Simulation summary

| Compound | Symmetry | Case | Theory | Remark | Linear CTE α_avg (300 K) [ppm/K] | Heat-capacity-weighted average of the mode Grüneisen parameters at 300 K | Cp at 300 K [J/(mol K)] | Entropy (298.15 K) [J/(mol K)] | experimental value |
|---|---|---|---|---|---|---|---|---|---|
| NaH | Fm-3m | - | PBEsol | doubtful | 34.97 | 1.228 | 35.58 | 37.96 | linear thermal expansion coefficient 64 10⁻⁶/K (295 K, quoted from Handbook of Physical Quantities), heat capacity 36.4 J/(mol K) (298.15 K, evaluated compilation), standard entropy 40 J/(mol K) (cubic, 298 K) |
| Ir3Pd | Pm-3m | - | PET-OMAD-S (machine-learned potential) | - | 9.233 | 3.240 | 98.24 | 143.08 | - |
| cubic ZnTe (zinc telluride) | F-43m | at 1 GPa | PBEsol | - | 6.890 | 0.786 | 48.20 | 81.22 | ZnTe (cubic, F-43m) at ambient pressure: linear thermal expansion coefficient 8.29 10⁻⁶/K (300 K), heat capacity 51 J/(mol K) (300 K); ZnTe (zincblende, F-43m) at ambient pressure: Grüneisen parameter 0.07 (low-temperature limit, from thermal expansion), standard entropy 77.8 J/(mol K) (298 K) |
| cubic Mg8SiGe3 | Pm-3m | - | LDA | - | 14.53 | 1.371 | 279.6 | 338.9 | - |